Computed values

compound	space group	case	theory	result	experiment
LaVO4	#152	-	r2SCAN meta-GGA	volume 17.7 Å³ per atom	LaVO4 (P21/c): volume = 13.91 Å³/atom (diffraction)
GaAlP2	P-4m2	+3.6% biaxial strain in the (110) plane, other dimensions held	DFT (PBEsol)	nearest-neighbor distance averaged over all atoms 2.418 angstrom; shortest P nearest-neighbour distance 2.418 angstrom; maximum first-shell bond length around phosphorus 2.418 angstrom	-
ordered AlP0.5As0.5	#156	+2.4% shear strain between [0001] and [1-100]	HSE06 hybrid DFT	calculated band gap 2.32 eV	-
rock salt HfB	#225	-	PET-OMAD-S (machine-learned potential)	longitudinal sound speed in the polycrystalline material 5.303 km/s; transverse sound velocity v_t of the polycrystalline aggregate 3.068 km/s; θ_D from the mean sound velocity 423.0 K	-
HfNbCN	#156	-	DFT (PBEsol)	bulk modulus B 291 GPa	-
sphalerite (ZnS)	-	at 2.5 GPa	DFT (PBEsol)	polycrystalline Poisson's ratio ν (Hill average) 0.330; longitudinal sound speed in the polycrystalline material 5.619 km/s; transverse sound velocity v_t of the polycrystalline aggregate 2.830 km/s; θ_D from the mean sound velocity 356.0 K	ZnS (F-43m) at ambient pressure: transverse speed of sound = 2.78 km/s (from the shear modulus and density); ZnS (cubic, F-43m) at ambient pressure: Debye temperature = 315 K (300 K); ZnS (sphalerite, F-43m) at ambient pressure: Poisson's ratio = 0.29 (CVD material), longitudinal speed of sound = 5.38 km/s (isotropic polycrystal average)
hcp Mg	P63/mmc	at 2 GPa	PET-OMAD-S (machine-learned potential)	stiffness matrix element C44 21.20 GPa; polycrystalline Poisson's ratio ν (Hill average) 0.278; longitudinal sound speed in the polycrystalline material 6.238 km/s; transverse sound velocity v_t of the polycrystalline aggregate 3.461 km/s; θ_D from the mean sound velocity 414.1 K	Mg (P63/mmc) at ambient pressure: longitudinal speed of sound = 5770 m/s (mean value), transverse speed of sound = 3170 m/s, Debye temperature = 400 K (compiled low-temperature limit); Mg (hcp (A3), P63/mmc) at ambient pressure: Poisson's ratio = 0.277; Mg (hexagonal close-packed, P63/mmc) at ambient pressure: C44 = 16.67 GPa (single crystal, shear modulus in the glide system, 1/s44)
USnTe	#129	-	r²SCAN+rVV10	largest atom-resolved magnetic moment 2.47 Bohr magnetons; saturation magnetisation μ_0M_s 0.00 T; abs(P(E_F)) 0.0 %; energy of the lowest non-ferromagnetic order relative to the ferromagnetic state -12 meV per magnetic atom	-